Calculated properties

Q: What does r²SCAN+rVV10 give for Hg2WO4 [C2/c]?
A: The calculated least direct gap with spin-orbit coupling is 2.12 eV.

Task: estimate the r²SCAN result for Cd substituting for Al in TaCu2Al [P4mm] (1 in 8).
Answer: substitution energy 1.45 eV

Task: estimate the r²SCAN+rVV10 result for Rb2NaAcBr6 [P21/c].
Answer: calculated least direct gap 5.24 eV and calculated band gap with spin-orbit coupling 5.09 eV

Experiment gives CdP4 (P21/c) a band gap of 0.91 eV.
Q: What does revPBE+D3 give for CdP4 [P21/c]?
A: The calculated band gap is 0.20 eV.

Task: estimate the PBEsol result for CaScLi2Ga2 [P-3m1] (biaxial ε∥ = +4.5%, (0001) plane).
Answer: lowest optical phonon at the zone centre (negative if imaginary) 70.91 cm⁻¹

Q: What does SOGGA11 give for Ge3SiC [C2/m]?
A: The density of states within about 0.4 eV of the Fermi level is 0.123 states/eV per atom.

Task: estimate the r²SCAN result for SrY4Ag5 [P4/mmm].
Answer: resistivity times mean free path along worst axis 25.9 ×10⁻¹⁶ Ω m²

Task: estimate the r²SCAN + spin-orbit coupling result for PrCuSn [P63/mmc] (remark: The undoped crystal's own electrons and holes change the coefficient by 10 μV/K or more up to 10²¹ per cm³ at 300 K, up to 10²¹ at 600 K and up to 10²¹ at 900 K, and the second set's often at heavier doping and lower temperature too. Those values, of which some even have their sign reversed, hang on the overlap, and on giving electrons and holes the same relaxation time. r2SCAN can close a real gap. In the DFT code and without spin-orbit coupling, HSE06 gives these bands no gap).
Answer: undoped conductivity over relaxation time (a, 300 K) 170 ×10¹⁸ per Ω m s, undoped conductivity over relaxation time (a, 600 K) 170 ×10¹⁸ per Ω m s, undoped conductivity over relaxation time (a, 900 K) 170 ×10¹⁸ per Ω m s, undoped conductivity over relaxation time (c, 300 K) 58 ×10¹⁸ per Ω m s, undoped conductivity over relaxation time (c, 600 K) 61 ×10¹⁸ per Ω m s and undoped conductivity over relaxation time (c, 900 K) 69 ×10¹⁸ per Ω m s

Q: What does r²SCAN+rVV10 give for LuSBr [Pmmn]?
A: The band centre from the valence band top (filled shells, Br 4p) is -1.90 eV.

Q: What does r²SCAN+rVV10 give for C13H10N2O6 [P-1]?
A: The energy above hull is 415 meV/atom, the cohesive energy is 5.05 eV/atom and the density is 1.65 g/cm³.

Q: What does r²SCAN give for Li2SrGeS4 [I-42m] (at 300 K)?
A: The cubic forces at classical thermal displacements percent of harmonic is 17, the four phonon percent of heat carrying phonons scattering is 7 and the tunnelling percent of conductivity is 5.

Q: What does r²SCAN+U shifted to the HSE06 gap give for SrLaTiO4 [Aem2]?
A: The calculated onset above band gap is 0.40 eV, the onset of direct absorption at 10 per μm is 1.91 eV, the direct absorption at 589 nm is 28 per μm and the efficiency of an ideal solar cell 0.5 μm thick by direct absorption is 19.7 %.

Q: What does r²SCAN+rVV10 give for Cs2AgHgBr5 [Cmc21]?
A: The formation energy is -1.18 eV/atom.

Q: What does r²SCAN give for a ZrIrBi(100) slab [F-43m]?
A: The surface energy is 1.67 J/m2.

Task: estimate the r²SCAN result for As in place of Ge or Si at the interface of C49-TiSi2(010) on Si0.5Ge0.5(001) (0.81×10¹⁴ per cm²) (remark: the reference site may not be converged; an idealized interface; this method failed its lab check).
Answer: segregation energy (from the interior of Si0.5Ge0.5) -1.46 eV and segregation energy (from the interior of C49-TiSi2) -1.40 eV

Q: What does r²SCAN+rVV10 give for C8H14O5 [P21]?
A: The electron density of states mass is 2.2 m_e, the effective density of conduction states at 300 K is 8e+19 per cm³, the distance to the next conduction band is 0.28 eV, the hole mass is 3.7 m_e, the hole density of states mass is 3.5 m_e and the effective density of valence states at 300 K is 1.6e+20 per cm³.